| formula | space group | method | remark | result | experiment |
|---|---|---|---|---|---|
| Rb2GeBr4 | Pnma | DFT-HSE06 | - | calculated least direct gap 4.29 eV; calculated band gap with spin-orbit coupling 4.22 eV | - |
| Sr2SnO4 | Cmce | GW (G0W0@r²SCAN) | - | calculated least direct gap 5.36 eV; quasiparticle weight at valence top 0.77; quasiparticle weight at conduction bottom 0.84; calculated band gap with spin-orbit coupling 5.25 eV; calculated least direct gap with spin-orbit coupling 5.36 eV | optical gap = 4.6 eV (roughly, at an unstated temperature, by optical absorption) |
| GePN3 | P2_1 | DFT-HSE06 | - | calculated least direct gap 5.52 eV; calculated band gap with spin-orbit coupling 5.48 eV | - |
| YScUO6 | P-31c | DFT-HSE06 | - | calculated least direct gap 3.92 eV; calculated band gap with spin-orbit coupling 3.69 eV; calculated least direct gap with spin-orbit coupling 3.71 eV | - |
| Sr3CdRhO6 | R-3c | DFT-HSE06 | - | calculated least direct gap 1.58 eV | - |
| Ba6Bi2PN | P2_1/c | DFT-HSE06 | - | calculated least direct gap 1.19 eV; calculated band gap with spin-orbit coupling 1.11 eV; calculated least direct gap with spin-orbit coupling 1.11 eV | - |
| CsAg2PS4 | I222 | r²SCAN+rVV10 | - | calculated least direct gap 1.80 eV | - |
| TiPO4 | Pnma | DFT-HSE06 | - | calculated least direct gap 3.15 eV | - |
| TiSn2Se6 | C2/m | DFT-HSE06 | - | calculated least direct gap 1.10 eV; calculated band gap with spin-orbit coupling 0.53 eV; calculated least direct gap with spin-orbit coupling 0.97 eV | - |
| Cs2NaTmBr6 elpasolite | - | r²SCAN+rVV10 | 4f levels left out | calculated least direct gap 4.95 eV | - |
| La4Cu6MgS10 | P-1 | DFT-HSE06 | - | calculated least direct gap 2.75 eV; calculated band gap with spin-orbit coupling 2.51 eV | - |
| Cs6Ho21Te34Cl | C2/m | r²SCAN+rVV10 | 4f levels left out | calculated least direct gap 1.05 eV | - |